{"compound": "trigonal HfZr4MoN6", "space_group": "No. 156", "method": "r²SCAN-L", "computed Eg [eV]": 0.0}
{"compound": "trigonal SrBi2O6", "space_group": "No. 162", "system": "point defect V_Bi", "method": "r²SCAN with HSE06 band edges", "zero-phonon line for electron capture in charge state +3 [eV]": 1.74, "Franck–Condon relaxation energy on electron trapping by the +3 charge state [eV]": 0.62, "average phonon energy ⟨ħω⟩ for electron trapping at a defect of charge +3 [meV]": 48, "lower limit of the Huang-Rhys parameter for electron capture at q = +3": 12.9, "configuration-coordinate crossing-point barrier for electron capture by the +3 charge state [eV]": 0.50, "free-to-bound emission peak (radiative electron capture, initial q = +3) [eV]": 1.12}
{"compound": "triclinic FeCr2Ti3(PO4)6", "space_group": "No. 1", "method": "r²SCAN+U", "computed Eg [eV]": 0.6}
{"compound": "Sr3Ca", "space_group": "P4/mmm", "method": "DFT-r2SCAN", "computed Eg [eV]": 0.0}
{"compound": "orthorhombic CuAg8", "space_group": "No. 71", "method": "DFT-r2SCAN", "real part of the dielectric constant at a wavelength of 633 nm": -16, "absorptive part ε2 of the complex permittivity for 633 nm light": 1.5}
{"compound": "TaMo3", "space_group": "Fm-3m", "method": "DFT-r2SCAN", "mean atomic volume [Å³/atom]": 16}
{"compound": "monoclinic tetrathiafulvalene (C6H4S4)", "experiment": "volume = 13.85 Å³/atom (98 K, diffraction)", "method": "PET-MAD-S 1.6+D3(BJ) (machine-learned potential)", "mean atomic volume [Å³/atom]": 13}
{"compound": "monoclinic Ca3La2N4", "space_group": "No. 12", "method": "DFT-r2SCAN", "computed Eg [eV]": 0.8}